Simulation summary

Compound  Space group  Case  Theory  Result  expt.
indium gallium antimonide (In₂GaSb₃)  I4̄m2  -  PBEsol  lowest q = 0 optical phonon frequency ν_opt (minus sign if imaginary) 34.90 1/cm; α_V/3 (300 K) 5.605 10⁻⁶/K; Grüneisen parameter at 300 K 0.620; isobaric heat capacity C_p at T = 300 K 144.96 J/(mol K); standard entropy at 298.15 K 256.38 J/(mol K)  -
beryllium tin antimonide (BeSnSb₂)  I4̄2d  -  r2SCAN  lowest q = 0 optical phonon frequency ν_opt (minus sign if imaginary) 60.36 1/cm; α_V/3 (300 K) 5.991 10⁻⁶/K; Grüneisen parameter at 300 K 0.709; isobaric heat capacity C_p at T = 300 K 89.96 J/(mol K); standard entropy at 298.15 K 136.56 J/(mol K)  -
Cr3Si-type Nb₃Rh  -  -  PET-OMAD-S (machine-learned potential)  lowest q = 0 optical phonon frequency ν_opt (minus sign if imaginary) 107.7 1/cm; α_V/3 (300 K) 7.416 10⁻⁶/K; Grüneisen parameter at 300 K 1.703; isobaric heat capacity C_p at T = 300 K 97.04 J/(mol K); standard entropy at 298.15 K 145.52 J/(mol K)  -
magnesium iron hydride (Mg₂FeH₆)  Fm3̄m  P = 20 GPa  PET-OMAD-S (machine-learned potential)  lowest q = 0 optical phonon frequency ν_opt (minus sign if imaginary) 304.7 1/cm; α_V/3 (300 K) 9.040 10⁻⁶/K; Grüneisen parameter at 300 K 1.471; isobaric heat capacity C_p at T = 300 K 89.496 J/(mol K); standard entropy at 298.15 K 64.089 J/(mol K)  Mg2FeH6 (Fm-3m) at ambient pressure: linear thermal expansion coefficient 19.5 10⁻⁶/K (powder, 295 K, high-temperature X-ray diffraction)
tantalum telluride (TaTe₄)  P4/mcc  -  PBEsol  lowest q = 0 optical phonon frequency ν_opt (minus sign if imaginary) 51.06 1/cm; α_V/3 (300 K) 12.34 10⁻⁶/K; linear thermal expansivity normal to the c-axis at 300 K 20.12 10⁻⁶/K; c-axis coefficient of thermal expansion (CTE) at 300 K -3.224 10⁻⁶/K; Grüneisen parameter at 300 K 0.980; isobaric heat capacity C_p at T = 300 K 122.70 J/(mol K)  -
half-Heusler ScRhTe  -  -  r2SCAN  lowest q = 0 optical phonon frequency ν_opt (minus sign if imaginary) 167.5 1/cm; α_V/3 (300 K) 9.649 10⁻⁶/K; Grüneisen parameter at 300 K 1.843; isobaric heat capacity C_p at T = 300 K 71.76 J/(mol K); standard entropy at 298.15 K 98.73 J/(mol K)  -
hafnium zirconium carbide (HfZr₃C)  Pm3̄m  -  r2SCAN  lowest q = 0 optical phonon frequency ν_opt (minus sign if imaginary) 128.9 1/cm; α_V/3 (300 K) 5.288 10⁻⁶/K; Grüneisen parameter at 300 K 1.083; isobaric heat capacity C_p at T = 300 K 116.50 J/(mol K); standard entropy at 298.15 K 165.35 J/(mol K)  -
wurtzite-derived Mg2SbN3  Cmc21  -  PET-OMAD-S (machine-learned potential)  lowest q = 0 optical phonon frequency ν_opt (minus sign if imaginary) 130.8 1/cm; α_V/3 (300 K) 4.933 10⁻⁶/K; Grüneisen parameter at 300 K 0.785; isobaric heat capacity C_p at T = 300 K 109.92 J/(mol K); standard entropy at 298.15 K 98.82 J/(mol K)  -
Al₃BP₄  P4̄m2  -  PET-OMAD-S (machine-learned potential)  lowest q = 0 optical phonon frequency ν_opt (minus sign if imaginary) 106.0 1/cm; α_V/3 (300 K) 3.471 10⁻⁶/K; Grüneisen parameter at 300 K 0.546; isobaric heat capacity C_p at T = 300 K 158.88 J/(mol K); standard entropy at 298.15 K 154.08 J/(mol K)  -
InB₄N₅  Imm2  -  PBEsol  lowest q = 0 optical phonon frequency ν_opt (minus sign if imaginary) 158.6 1/cm; orientationally averaged electronic relative permittivity ε_r,∞ 5.674; α_V/3 (300 K) 2.940 10⁻⁶/K; Grüneisen parameter at 300 K 1.008; isobaric heat capacity C_p at T = 300 K 117.0 J/(mol K); standard entropy at 298.15 K 75.25 J/(mol K)  -
Mg2TaN3  Cmc21  -  PET-OMAD-S (machine-learned potential)  lowest q = 0 optical phonon frequency ν_opt (minus sign if imaginary) 126.3 1/cm; α_V/3 (300 K) 4.886 10⁻⁶/K; Grüneisen parameter at 300 K 0.784; isobaric heat capacity C_p at T = 300 K 109.02 J/(mol K); standard entropy at 298.15 K 102.00 J/(mol K)  -
SnSiO₄  P2/c  -  PBEsol  lowest q = 0 optical phonon frequency ν_opt (minus sign if imaginary) 152.4 1/cm; orientationally averaged electronic relative permittivity ε_r,∞ 4.160; α_V/3 (300 K) 4.426 10⁻⁶/K; Grüneisen parameter at 300 K 1.104; isobaric heat capacity C_p at T = 300 K 100.20 J/(mol K); standard entropy at 298.15 K 78.84 J/(mol K)  -
NiAl  C2/m  -  PBEsol  lowest q = 0 optical phonon frequency ν_opt (minus sign if imaginary) 151.2 1/cm; α_V/3 (300 K) 10.99 10⁻⁶/K; Grüneisen parameter at 300 K 1.738; isobaric heat capacity C_p at T = 300 K 45.42 J/(mol K); standard entropy at 298.15 K 49.38 J/(mol K)  NiAl (Pm-3m): linear thermal expansion coefficient 13.5 10⁻⁶/K (polycrystal, 293 to 473 K, push-rod dilatometry); NiAl (CsCl type, Pm-3m): standard entropy 12.93 cal/(mol K) (298 K); NiAl (Pm-3m): heat capacity 45.9 J/(mol K) (300 K)
TiAl5  C2/m  -  PBEsol  lowest q = 0 optical phonon frequency ν_opt (minus sign if imaginary) 165.6 1/cm; α_V/3 (300 K) 14.36 10⁻⁶/K; Grüneisen parameter at 300 K 1.732; isobaric heat capacity C_p at T = 300 K 141.30 J/(mol K); standard entropy at 298.15 K 158.64 J/(mol K)  -
potassium cadmium arsenide (K₄CdAs₂)  R3̄m  -  PBEsol  lowest q = 0 optical phonon frequency ν_opt (minus sign if imaginary) 37.08 1/cm; α_V/3 (300 K) 27.02 10⁻⁶/K; linear thermal expansivity normal to the c-axis at 300 K 35.44 10⁻⁶/K; c-axis coefficient of thermal expansion (CTE) at 300 K 10.18 10⁻⁶/K; Grüneisen parameter at 300 K 1.193; isobaric heat capacity C_p at T = 300 K 175.49 J/(mol K)  -
GaY2Ag  Fm-3m  -  r2SCAN  lowest q = 0 optical phonon frequency ν_opt (minus sign if imaginary) 77.05 1/cm; α_V/3 (300 K) 11.75 10⁻⁶/K; Grüneisen parameter at 300 K 1.465; isobaric heat capacity C_p at T = 300 K 100.28 J/(mol K); standard entropy at 298.15 K 177.16 J/(mol K)  -
VGe2  I4/mmm  -  PET-OMAD-S (machine-learned potential)  lowest q = 0 optical phonon frequency ν_opt (minus sign if imaginary) 170.2 1/cm; α_V/3 (300 K) 12.11 10⁻⁶/K; linear thermal expansivity normal to the c-axis at 300 K 11.00 10⁻⁶/K; c-axis coefficient of thermal expansion (CTE) at 300 K 14.32 10⁻⁶/K; Grüneisen parameter at 300 K 1.874; isobaric heat capacity C_p at T = 300 K 70.92 J/(mol K)  -
cubic perovskite BaNbO₃  -  P = 5 GPa  r2SCAN  lowest q = 0 optical phonon frequency ν_opt (minus sign if imaginary) 145.7 1/cm; α_V/3 (300 K) 5.724 10⁻⁶/K; Grüneisen parameter at 300 K 1.426; isobaric heat capacity C_p at T = 300 K 101.70 J/(mol K); standard entropy at 298.15 K 105.50 J/(mol K)  -
magnesium cadmium oxide (MgCd₃O₄)  P4̄3m  -  PBEsol  lowest q = 0 optical phonon frequency ν_opt (minus sign if imaginary) 78.75 1/cm; α_V/3 (300 K) 2.052 10⁻⁶/K; Grüneisen parameter at 300 K 0.296; isobaric heat capacity C_p at T = 300 K 164.88 J/(mol K); standard entropy at 298.15 K 207.36 J/(mol K)  -
InGa₂SbAs₂  Cm  -  r2SCAN  lowest q = 0 optical phonon frequency ν_opt (minus sign if imaginary) 58.43 1/cm; α_V/3 (300 K) 6.026 10⁻⁶/K; Grüneisen parameter at 300 K 0.737; isobaric heat capacity C_p at T = 300 K 142.08 J/(mol K); standard entropy at 298.15 K 219.12 J/(mol K)  -
SnPbSi2O8  P2/m  -  PET-OMAD-S (machine-learned potential)  lowest q = 0 optical phonon frequency ν_opt (minus sign if imaginary) 110.3 1/cm; α_V/3 (300 K) 5.037 10⁻⁶/K; Grüneisen parameter at 300 K 1.139; isobaric heat capacity C_p at T = 300 K 212.9 J/(mol K); standard entropy at 298.15 K 196.7 J/(mol K)  -
CdO  Pm-3n  -  r2SCAN  lowest q = 0 optical phonon frequency ν_opt (minus sign if imaginary) 46.34 1/cm; α_V/3 (300 K) -0.403 10⁻⁶/K; Grüneisen parameter at 300 K -0.060; isobaric heat capacity C_p at T = 300 K 42.54 J/(mol K); standard entropy at 298.15 K 59.02 J/(mol K)  CdO (B1, Fm-3m): heat capacity 43.43 J/(mol K) (298 K); CdO (Fm-3m): linear thermal expansion coefficient 13.2 10⁻⁶/K (293 K); CdO (rock-salt): standard entropy 54.8 J/(mol K) (298 K)
LuSi2NbO8  I-4m2  -  PET-OMAD-S (machine-learned potential)  lowest q = 0 optical phonon frequency ν_opt (minus sign if imaginary) 135.3 1/cm; α_V/3 (300 K) 2.409 10⁻⁶/K; Grüneisen parameter at 300 K 0.561; isobaric heat capacity C_p at T = 300 K 207.0 J/(mol K); standard entropy at 298.15 K 189.6 J/(mol K)  -
Ta3W  P4/mmm  -  PET-OMAD-S (machine-learned potential)  lowest q = 0 optical phonon frequency ν_opt (minus sign if imaginary) 94.72 1/cm; α_V/3 (300 K) 8.144 10⁻⁶/K; Grüneisen parameter at 300 K 2.060; isobaric heat capacity C_p at T = 300 K 98.36 J/(mol K); standard entropy at 298.15 K 163.20 J/(mol K)  -